{"formula": "MoMnP", "sg": "P-62m", "xc": "PBEsol, quasi-harmonic to first order, at constant pressure, with the electrons' part, if any", "heat capacity at constant pressure at 300 K by PBEsol [J/(mol K)]": 68.1}
{"formula": "K2SiF6", "sg": "P-3m1", "expt.": "K2SiF6 (Fm-3m): standard entropy 226 J/(mol K) (298 K)", "xc": "PBEsol, harmonic", "ratio of the lowest phonon gap's upper edge to its lower (1 if there is no gap) by PBEsol": 1.18, "zero-point energy by PBEsol [meV per atom]": 56.5, "vibrational entropy at 298 K by PBEsol [J/(mol K)]": 234.0, "harmonic heat capacity at 298 K by PBEsol [J/(mol K)]": 180.9}
{"formula": "TaNbSn", "sg": "Cmcm", "xc": "a learned potential, quasi-harmonic to first order, at constant pressure, on a structure that the potential relaxed and DFT didn't", "heat capacity at constant pressure at 300 K by a learned potential [J/(mol K)]": 72.3}
{"formula": "ilmenite-type MgGeO3", "sg": "R-3", "expt.": "linear thermal expansion coefficient 7.77 10⁻⁶/K (333 K, X-ray powder diffraction), linear thermal expansion coefficient 6.84 10⁻⁶/K (in the basal plane, 315 K, X-ray powder diffraction)", "xc": "PET-OMAD-S (machine-learned potential)", "lowest optical phonon at the zone centre (negative if imaginary) [cm⁻¹]": 194.3, "mean linear thermal expansion coefficient at 300 K [10⁻⁶/K]": 7.323, "thermal expansion coefficient across the c axis at 300 K [10⁻⁶/K]": 7.522, "thermal expansion coefficient along the c axis at 300 K [10⁻⁶/K]": 6.926, "mean Grüneisen parameter at 300 K": 1.231, "heat capacity at constant pressure at 300 K [J/(mol K)]": 90.75}
{"formula": "fcc Ir", "sg": "Fm-3m", "expt.": "linear thermal expansion coefficient 6.5 10⁻⁶/K (273 to 373 K), Grüneisen parameter 1.97, heat capacity 25.7 J/(mol K) (273 to 373 K, mean over 0-100 C), standard entropy 35.5 J/(mol K) (298.15 K, evaluated compilation)", "xc": "PBEsol", "mean linear thermal expansion coefficient at 300 K [10⁻⁶/K]": 6.065, "mean Grüneisen parameter at 300 K": 2.436, "heat capacity at constant pressure at 300 K [J/(mol K)]": 24.87, "entropy at 298.15 K [J/(mol K)]": 35.00}
{"formula": "ordered Zr0.5Hf0.5O2", "sg": "I4_1/a", "xc": "PET-OMAD-S (machine-learned potential)", "lowest optical phonon at the zone centre (negative if imaginary) [cm⁻¹]": 89.62, "mean linear thermal expansion coefficient at 300 K [10⁻⁶/K]": 10.52, "thermal expansion coefficient across the c axis at 300 K [10⁻⁶/K]": 8.365, "thermal expansion coefficient along the c axis at 300 K [10⁻⁶/K]": 14.83, "mean Grüneisen parameter at 300 K": 1.926, "heat capacity at constant pressure at 300 K [J/(mol K)]": 58.41}
{"formula": "Sr7La2O10", "sg": "R-3m", "xc": "PET-MAD, harmonic (on a structure that the potential relaxed and DFT didn't)", "ratio of the lowest phonon gap's upper edge to its lower (1 if there is no gap) by a learned potential": 1, "zero-point energy by a learned potential [meV per atom]": 41.7, "vibrational entropy at 298 K by a learned potential [J/(mol K)]": 532, "harmonic heat capacity at 298 K by a learned potential [J/(mol K)]": 424}
{"formula": "TaPdPt2", "sg": "P2_1/m", "xc": "PBEsol, quasi-harmonic to first order, at constant pressure, with the electrons' part, if any", "heat capacity at constant pressure at 300 K by PBEsol [J/(mol K)]": 98.8}
{"formula": "Sc3PbC", "sg": "Pm-3m", "xc": "PET-OMAD-S (machine-learned potential)", "lowest optical phonon at the zone centre (negative if imaginary) [cm⁻¹]": 125.6, "mean linear thermal expansion coefficient at 300 K [10⁻⁶/K]": 9.322, "mean Grüneisen parameter at 300 K": 1.380, "heat capacity at constant pressure at 300 K [J/(mol K)]": 109.95, "entropy at 298.15 K [J/(mol K)]": 136.35}
{"formula": "HoPd2In", "sg": "Fm-3m", "xc": "r²SCAN, quasi-harmonic to first order, at constant pressure, with the electrons' part, if any", "heat capacity at constant pressure at 300 K by r2SCAN [J/(mol K)]": 102.8}
{"formula": "w-BN", "sg": "P6_3mc", "expt.": "linear thermal expansion coefficient 2.7 10⁻⁶/K (wurtzite (w-BN)), heat capacity 16.51 J/(mol K) (w-BN (wurtzite), 300 K); BN (phase not stated): standard entropy 14.81 J/(mol K) (298.15 K)", "xc": "PET-OMAD-S (machine-learned potential)", "mean linear thermal expansion coefficient at 300 K [10⁻⁶/K]": 1.721, "mean Grüneisen parameter at 300 K": 0.783, "heat capacity at constant pressure at 300 K [J/(mol K)]": 17.118, "entropy at 298.15 K [J/(mol K)]": 7.292}
{"formula": "BaO", "sg": "P6_3/mmc", "expt.": "BaO (phase not stated): standard entropy 16.8 cal/(mol K) (298 K, nonstoichiometric phase)", "xc": "r²SCAN, harmonic", "ratio of the lowest phonon gap's upper edge to its lower (1 if there is no gap) by r2SCAN": 1, "zero-point energy by r2SCAN [meV per atom]": 32.6, "vibrational entropy at 298 K by r2SCAN [J/(mol K)]": 69.6}
{"formula": "KZrBO4", "sg": "Pnma", "xc": "a learned potential, harmonic, on a structure that the potential relaxed and DFT didn't", "ratio of the lowest phonon gap's upper edge to its lower (1 if there is no gap) by a learned potential": 1.07, "zero-point energy by a learned potential [meV per atom]": 83.5, "vibrational entropy at 298 K by a learned potential [J/(mol K)]": 135.8}
{"formula": "LiF", "sg": "Fm-3m", "case": "15 GPa", "expt.": "LiF (Fm-3m) at ambient pressure: linear thermal expansion coefficient 37 10⁻⁶/K (273 to 373 K), Grüneisen parameter 1.66, heat capacity 41.92 J/(mol K) (293 K); LiF (cubic, Fm-3m) at ambient pressure: standard entropy 35.9 J/(mol K) (298 K)", "xc": "PBEsol", "mean linear thermal expansion coefficient at 300 K [10⁻⁶/K]": 15.02, "mean Grüneisen parameter at 300 K": 1.392, "heat capacity at constant pressure at 300 K [J/(mol K)]": 36.86, "entropy at 298.15 K [J/(mol K)]": 26.48}
{"formula": "AlB2-type LuB2", "xc": "PBEsol", "entropy at 298.15 K [J/(mol K)]": 50.37}
{"formula": "CH9P2O2N", "sg": "P1", "xc": "PET-MAD, harmonic (on a structure that the potential relaxed and DFT didn't)", "ratio of the lowest phonon gap's upper edge to its lower (1 if there is no gap) by a learned potential": 1.29, "zero-point energy by a learned potential [meV per atom]": 206.9, "vibrational entropy at 298 K by a learned potential [J/(mol K)]": 206, "harmonic heat capacity at 298 K by a learned potential [J/(mol K)]": 152}
{"formula": "CoB", "sg": "Pnma", "expt.": "heat capacity 34.6 J/(mol K) (B27, 298 K), standard entropy 30.6 J/(mol K) (298 K)", "xc": "PBEsol", "lowest optical phonon at the zone centre (negative if imaginary) [cm⁻¹]": 208.2, "mean linear thermal expansion coefficient at 300 K [10⁻⁶/K]": 6.944, "mean Grüneisen parameter at 300 K": 1.742, "heat capacity at constant pressure at 300 K [J/(mol K)]": 36.20, "entropy at 298.15 K [J/(mol K)]": 29.62}
{"formula": "PbBr2", "sg": "Fm-3m", "case": "temperature: 300", "expt.": "PbBr2 (Pnma): standard entropy 161.5 J/(mol K) (298.15 K, evaluated compilation)", "xc": "self-consistent phonons (a learned potential corrected by PBEsol, on DFT's structure as the potential relaxed it when warm)", "vibrational free energy at 300 K by SCPH in a potential corrected to PBEsol [meV per atom]": -87.1, "vibrational entropy at 300 K by SCPH in a potential corrected to PBEsol [J/(mol K)]": 158.7, "temperature from which it is stable by SCPH in a potential corrected to PBEsol [K]": 0.0}
{"formula": "NiSbS", "sg": "P2_13", "expt.": "linear thermal expansion coefficient 11.1 10⁻⁶/K (ullmannite, 298 K)", "xc": "PBEsol", "lowest optical phonon at the zone centre (negative if imaginary) [cm⁻¹]": 90.96, "mean linear thermal expansion coefficient at 300 K [10⁻⁶/K]": 10.20, "mean Grüneisen parameter at 300 K": 1.514, "heat capacity at constant pressure at 300 K [J/(mol K)]": 71.13, "entropy at 298.15 K [J/(mol K)]": 91.50}
{"formula": "rock-salt RbF", "sg": "Fm-3m", "expt.": "linear thermal expansion coefficient 27 10⁻⁶/K (rock-salt), Grüneisen parameter 1.4 (NaCl structure, from thermal data), heat capacity 50.51 J/(mol K) (298.15 K), standard entropy 18 cal/(mol K) (298 K)", "xc": "PET-OMAD-S (machine-learned potential)", "mean linear thermal expansion coefficient at 300 K [10⁻⁶/K]": 37.09, "mean Grüneisen parameter at 300 K": 1.765, "heat capacity at constant pressure at 300 K [J/(mol K)]": 50.90, "entropy at 298.15 K [J/(mol K)]": 81.06}
{"formula": "AlB2-type ZrB2", "sg": "P6/mmm", "expt.": "standard entropy 35.94 J/(mol K) (single crystal, 298.15 K, adiabatic calorimetry)", "xc": "LDA", "entropy at 298.15 K [J/(mol K)]": 34.65}
{"formula": "LiPrHoAl", "sg": "F-43m", "xc": "PBEsol, quasi-harmonic to first order, at constant pressure", "heat capacity at constant pressure at 300 K by PBEsol [J/(mol K)]": 96.8}
{"formula": "DyTaN2", "sg": "P6_3/mmc", "xc": "PBEsol, quasi-harmonic to first order, at constant pressure", "heat capacity at constant pressure at 300 K by PBEsol [J/(mol K)]": 77.2}
{"formula": "ordered Cd0.5Zn0.5Se", "sg": "P3m1", "xc": "PBEsol", "entropy at 298.15 K [J/(mol K)]": 80.44}